| Crystal | Space group | experimental value | Theory | Atomic volume [Å³/atom] |
|---|---|---|---|---|
| CuInS2 | P3m1 | CuInS2 (I-42d): volume = 21.20 Å³/atom (diffraction) | BLYP | 21.5 |